Computed values

| Compound | Space group | experiment | Method | Result |
|---|---|---|---|---|
| RbLi2LaF6 | P4/mmm | - | r2SCAN, of the electrons alone, at long wavelengths | refr. index 1.569; linear birefringence 0.047 |
| Be ZIF with Cl at position 2 and Cl at 4 and 5 | - | - | PBE-D3 | refr. index 1.539; relative static permittivity εr(0) 2.62; largest included sphere Di 8.19 angstrom |
| SrLa2Ti3O10 | Cmcm | - | r2SCAN, of the electrons alone, at long wavelengths | refr. index 2.224; linear birefringence 0.124 |
| ZrO(C4O4) | P4/m | - | r2SCAN, of the electrons alone, at long wavelengths | refr. index 1.876; linear birefringence 0.225 |
| TlAsTe2 | R-3m | - | r2SCAN, of the electrons alone, at long wavelengths | refr. index 5.610; linear birefringence 0.142 |
| SrZrN2 | P63/mmc | - | r2SCAN, of the electrons alone, at long wavelengths | refr. index 2.950; linear birefringence 0.054 |
| alpha-bismuth triborate | - | refractive index = 1.757 (single crystal, at 1064 nm, least principal value, 298 K) | r2SCAN, of the electrons alone, at long wavelengths | refr. index 1.819; linear birefringence 0.166 |
| thorium diselenide (ThSe2) | Amm2 | - | r2SCAN, of the electrons alone, at long wavelengths | refr. index 3.155; linear birefringence 0.018 |
| La3AgGeSe7 | P63 | - | r2SCAN, of the electrons alone, at long wavelengths | refr. index 2.807; linear birefringence 0.008 |
| Rb2TiO3 | Cmcm | - | r2SCAN, of the electrons alone, at long wavelengths | refr. index 1.796; linear birefringence 0.162 |
| RbGaO2 | I-42d | - | r2SCAN, of the electrons alone, at long wavelengths | refr. index 1.745; linear birefringence 0.025 |
| K2CuAs | Cmcm | - | r2SCAN, of the electrons alone | refr. index 2.434 |
| Sc3IF8 | P4/mmm | - | r2SCAN, of the electrons alone, at long wavelengths | refr. index 1.597; linear birefringence 0.101 |
| pyrochlore neodymium zirconate | - | - | r2SCAN, of the electrons alone, at long wavelengths | refr. index 2.108; linear birefringence 0.000 |
| Na2ZnGeS4 | C2/c | - | r2SCAN, of the electrons alone, at long wavelengths | refr. index 2.108; linear birefringence 0.109 |
| indium borate (InBO3) | R32 | InBO3 (phase not stated): refractive index = 1.776 (at 589 nm, least principal value) | r2SCAN, of the electrons alone | refr. index 1.854; linear birefringence 0.092 |
| sodium tetrafluoroborate (NaBF4) | Pmn21 | NaBF4 (ferruccite): refractive index = 1.3012 (at 589 nm, orthorhombic) | r2SCAN, of the electrons alone, at long wavelengths | refr. index 1.320; linear birefringence 0.004 |
| bismuth oxysulfide (Bi2O2S) | Pnnm | - | r2SCAN, of the electrons alone, at long wavelengths | refr. index 3.038; linear birefringence 0.279 |
| hafnon (hafnium silicate) | - | - | r2SCAN, of the electrons alone | refr. index 1.924; linear birefringence 0.054 |
| LuAlF6 | P21/c | - | r2SCAN, of the electrons alone, at long wavelengths | refr. index 1.402; linear birefringence 0.001 |
| PbB2O2F4 | P1 | - | r2SCAN, of the electrons alone, at long wavelengths | refr. index 1.622; linear birefringence 0.119 |
| scheelite-type LiTbMo2O8 | I-4 | - | r2SCAN, of the electrons alone, at long wavelengths | refr. index 2.019; linear birefringence 0.010 |
| SrZn(SCN)4 | C2 | - | r2SCAN, of the electrons alone, at long wavelengths | refr. index 1.743; linear birefringence 0.330 |
| perovskite magnesium metagermanate | Pnma | MgGeO3 (phase not stated): refractive index = 1.741 (at 589 nm, least principal value) | r2SCAN, of the electrons alone, at long wavelengths | refr. index 1.927; linear birefringence 0.020 |
| Na2Sm3O(BO3)3 | Cm | - | r2SCAN, of the electrons alone, at long wavelengths | refr. index 1.763; linear birefringence 0.065 |
| KIO3 | Pc | KIO3 (P1): refractive index = 1.8329 (single crystal, at 589.3 nm, middle principal value) | r2SCAN, of the electrons alone, at long wavelengths | refr. index 1.798; linear birefringence 0.123 |
| trigonal K3NaCr2O8 | - | refractive index = 1.7361 (hexagonal, at 589 nm, along c) | r2SCAN, of the electrons alone, at long wavelengths | refr. index 1.647; linear birefringence 0.014 |
| Rb2Cd2W3O12 | R3 | - | r2SCAN, of the electrons alone, at long wavelengths | refr. index 1.694; linear birefringence 0.009 |
| Ti2O3S | C2 | - | PBEsol, of the electrons alone, at long wavelengths | refr. index 2.901; linear birefringence 0.788 |
| RbLiCl2 | Cmcm | - | r2SCAN, of the electrons alone, at long wavelengths | refr. index 1.544; linear birefringence 0.004 |
| KNaSe3 | Cmc21 | - | r2SCAN, of the electrons alone | refr. index 2.560; linear birefringence 1.073 |
| rocksalt lead polonide | - | - | r2SCAN, of the electrons alone | refr. index 5.917; linear birefringence 0.000 |